Simulation summary

As measured, CuGaTe2 (I-42d) has a thermal conductivity of 6.7 W/(m K) (300 K, less the electrons' part, lattice part). When chalcopyrite CuGaTe2 [I-42d] (temperature: 300) is calculated with r²SCAN, the lattice thermal conductivity along c at 300 K by the Boltzmann equation in r2SCAN is 11.79 W/(m K). When Cd2ZnTe3 [Imm2] (temperature: 300) is calculated with r²SCAN+rVV10, the lattice thermal conductivity along c at 300 K by the Boltzmann equation in r2SCAN is 4.51 W/(m K). We ran r²SCAN+rVV10 on CaZnSnP2 [P63mc] (temperature: 300) and found that its lattice thermal conductivity along c at 300 K by the Boltzmann equation in r2SCAN is 3.73 W/(m K). We ran r²SCAN+rVV10 on orthorhombic Y<sub>3</sub>AlTe<sub>4</sub>Se<sub>2</sub> [Cmc2<sub>1</sub>] (temperature: 300) and found that its lattice thermal conductivity along c at 300 K by the Boltzmann equation in r2SCAN is 2.68 W/(m K). When tetragonal CdAl<sub>4</sub>Sb<sub>4</sub>S [I-4] (temperature: 300) is calculated with r²SCAN, the lattice thermal conductivity along c at 300 K by the Boltzmann equation in r2SCAN is 6.14 W/(m K).